Calculated properties

rhombohedral B2EuHfO6 in R-3 by r²SCAN → net magnetic moment 0.70 μB per atom
trigonal Pt2S2Se4Sn in P3m1 by vdW-DF → density of states within about 0.2 eV of the Fermi level 0.091 states/eV per atom
monoclinic Ag2F8IrPb in P2/m by PBEsol → net magnetic moment 0.08 μB per atom
Co2RhPd2 in I4/mmm by r²SCAN → shear modulus 84 GPa, Young's modulus 221 GPa
monoclinic Cu2Pd3Ti4 in C2/m by r²SCAN → net magnetic moment 0.00 μB per atom
half-Heusler HfPdSn by r²SCAN → shear modulus 65 GPa, Young's modulus 167 GPa
orthorhombic Ba2FeO4 in Pnma by r2SCAN+U → distance to the next valence band of its spin 0.00 eV
Sb2TeO6 in Ccce by PBEsol → volume 13.4 Å³ per atom
t-HfO2, -3.6% isotropic strain within the (001) plane by PET-OMAD-S (machine-learned potential) → volume 10.3 Å³ per atom [experiment: unstrained HfO2 (P21/c): volume 11.53 Å³/atom (diffraction)]
monoclinic BiP2Se6Tl in P21/c by HSE06 → calculated band gap 1.82 eV [experiment: band gap 1.27 eV (powder, 295 K, diffuse reflectance)]
orthorhombic CuScSrTe3 in Cmcm by WC (remark: doubtful: the gap is so narrow that the bands may be inverted) → mean electron effective mass 0.57 electron masses
USnF6 in P2/c by r2SCAN+rVV10 shifted to the HSE06 gap → onset of direct absorption at 1 per μm 3.73 eV, calculated onset above band gap 0.41 eV, onset of direct absorption at 10 per μm 5.80 eV, direct absorption at 589 nm 0.00 per μm, efficiency of an ideal solar cell 0.5 μm thick by direct absorption 1.0 %